With r²SCAN+rVV10, we obtain for Na4CdSb2 in R-3m, rhombohedral an enthalpy of formation of -0.44 eV atom⁻¹.
With phonons alone in r²SCAN, at 300 K, we obtain for RhIrAl2 in P4/mmm, tetragonal an electronic mean free path ℓ at T = 300 K of 61.8 nm.
Calculations on LiPt5 in P6/mmm, hexagonal with PET-OMAD-S (machine-learned potential) yield a G_Hill of 84.74 GPa, an isotropic Young's modulus in the Voigt–Reuss–Hill (VRH) scheme of 221.4 GPa, an elastic tensor component C11 of 272.5 GPa, an elastic tensor component C12 of 123.5 GPa, an elastic tensor component C13 of 134.7 GPa and an elastic tensor component C33 of 423.3 GPa.
Calculations on FeBe4Al in F-43m, cubic with r2SCAN meta-GGA yield a D_calc of 3.63 g/cc, a cohesive energy (E_coh) of 4.10 eV atom⁻¹ and a D(EF) of 0.26 per eV per atom.
Calculations on La2AlSi2 in Immm with r2SCAN meta-GGA yield a D_calc of 5.08 g/cc, a decomposition energy ΔEd (compound minus competing phases) of 88 meV per atom, a cohesive energy (E_coh) of 4.84 eV atom⁻¹ and a D(EF) of 0.73 per eV per atom.
Calculations on B2O2S in R3 with DFT (PBE) yield a D_calc of 1.42 g/cc, a decomposition energy ΔEd (compound minus competing phases) of 38 meV per atom and a cohesive energy (E_coh) of 6.04 eV atom⁻¹.
As measured, Co2CrAl (Fm-3m) has a saturation moment per atom of 0.388 μB. With DFT (PBE), we obtain for full-Heusler Co2CrAl a magnetization M of 0.75 μB/atom.
Calculations on CsAuS in Cmcm, orthorhombic with r²SCAN+rVV10 yield a D_calc of 6.21 g/cc, a decomposition energy ΔEd (compound minus competing phases) of -37 meV per atom and a cohesive energy (E_coh) of 3.45 eV atom⁻¹.
With DFT (PBEsol), we obtain for Al2AsSb in P-4m2 (+2% biaxial strain in the (001) plane) an a-axis lattice constant of 4.267 Å, a c lattice constant of 5.799 Å, a D_calc of 3.942 g/cc, an average distance from each atom to its closest neighbor of 2.550 Å, a shortest bond length from Al to its first coordination sphere of 2.519 Å and a longest Al bond length in the first coordination shell of 2.643 Å.
With r2SCAN meta-GGA, we obtain for corundum-type Mg4Ta2O9 in P-3c1 an enthalpy of formation of -3.10 eV atom⁻¹.
In experiments on CdSe (F-43m), the electron mass is 0.119 m_e (film, doped, 10.5 nm, 4.2 K, cyclotron resonance). With DFT (PBEsol), we obtain for zinc-blende CdSe in F-43m (+1% biaxial strain in the (001) plane, other dimensions held) an electron band mass of 0.05 mₑ.
Experimentally, ScP (Fm-3m) has a volume of 18.74 Å³/atom (diffraction). Calculations on rock-salt ScP in Fm-3m with DFT-LDA yield a mean atomic volume of 17.6 Å³ per atom.
Calculations on the (11-20) GaAlAsBi surface in R3m, rhombohedral (t_film = 6.5 Å) with DFT (PBE) yield a surface energy σ of 0.40 J/m².
Calculations on Y3PbC in Pm-3m, cubic with DFT-LDA yield a mean density of states in a window of roughly ±0.2 eV centred on EF of 0.425 states/eV per atom.
With HSE06 hybrid DFT, we obtain for SrMnZnAs2 in P-3m1, trigonal a calculated energy gap of 0.87 eV.
Calculations on YSiGeNbO8 in I-4m2, tetragonal with optB88-vdW yield a hole conductivity effective mass (directional harmonic mean) of 2.886 mₑ.
With r2SCAN meta-GGA, we obtain for TaNi4 in I4/m a max. atomic moment of 0.09 Bohr magnetons, a μ0M of 0.07 T, an absolute spin polarisation at the Fermi level of 23 % and a magnetic energy difference ΔE = E_other − EFM (lowest-energy other order) of 0.0 meV per magnetic atom.
With r²SCAN+rVV10, we obtain for Na3Sc3Zr2Se10 in Cm, monoclinic a mean atomic volume of 25.4 Å³ per atom.
With r2SCAN meta-GGA, we obtain for Tl2SnF6 in Fm-3m, cubic an enthalpy of formation of -2.43 eV atom⁻¹.
With DFT (PBE), we obtain for TaW2 in I4/mmm, tetragonal a lowest optical phonon frequency at Γ (imaginary shown as negative) of 158.3 cm-1.
Calculations on Li3AsSe4 in I-42m, tetragonal with r²SCANh yield a calculated direct gap Eg^dir of 2.40 eV, a D_calc of 3.59 g/cc and a decomposition energy ΔEd (compound minus competing phases) of 12 meV per atom.
With r²SCAN, against HSE06's band edges, we obtain for a H_i center in Li3Mg2SbTe2 in I-4m2, tetragonal a defect donor level below the conduction band edge of 1.43 eV, an acceptor transition level relative to the valence band maximum of 1.14 eV and an ionisation energy of the defect's deepest level with respect to the closer band edge of 1.14 eV.
Calculations on a 2D sheet of indium(III) bromide (InBr3) in C2/m, monoclinic (N = 2 layers) with PET-MAD-S 1.6+D3(BJ) (machine-learned potential) yield an energy of cleavage of 0.22 J/m².
As measured, MnPt3 (Pm-3m) has a = 3.89 Å (Cu3Au type, X-ray diffraction). With DFT (PBE), we obtain for L12 MnPt3 an a-axis lattice constant of 3.928 Å.
With r2SCAN meta-GGA, we obtain for O3-NaScO2 in R-3m, rhombohedral (under biaxial strain of +1% in the (0001) plane) a calculated min. direct gap of 5.216 eV.
As measured, RbLaF4 (Pnma) has a volume of 16.84 Å³/atom (295 K, diffraction). Calculations on RbLaF4 in P4/mmm, tetragonal with DFT (PBEsol) yield a mean atomic volume of 17.9 Å³ per atom.
Calculations on Pb2(C2O4)Cl2 in C2/m, monoclinic with r2SCAN meta-GGA yield a total (electronic + ionic) dielectric constant of 31.6.
With r²SCAN+U+rVV10, we obtain for InCrO3 in R3c, rhombohedral a calculated direct gap Eg^dir of 2.56 eV.
With r2SCAN meta-GGA, we obtain for CaLaF5 in P212121, orthorhombic (without spin polarization) a D_calc of 4.50 g/cc and a cohesive energy (E_coh) of 5.79 eV atom⁻¹.
With DFT (PBEsol), we obtain for TiTaVAl5 in P4/mmm, tetragonal a mean density of states in a window of roughly ±0.2 eV centred on EF of 0.445 states/eV per atom, a G_Hill of 81.50 GPa, an isotropic Young's modulus in the Voigt–Reuss–Hill (VRH) scheme of 202.6 GPa, an elastic tensor component C11 of 197.2 GPa, an elastic tensor component C12 of 134.1 GPa and an elastic tensor component C13 of 73.11 GPa.
Calculations on CaGeF6 in R-3, rhombohedral with r2SCAN meta-GGA yield a D_calc of 3.28 g/cc and a cohesive energy (E_coh) of 4.71 eV atom⁻¹.
Calculations on CaAu2Cl4 in I4/mcm with HSE06 hybrid DFT yield a mean atomic volume of 25.6 Å³ per atom.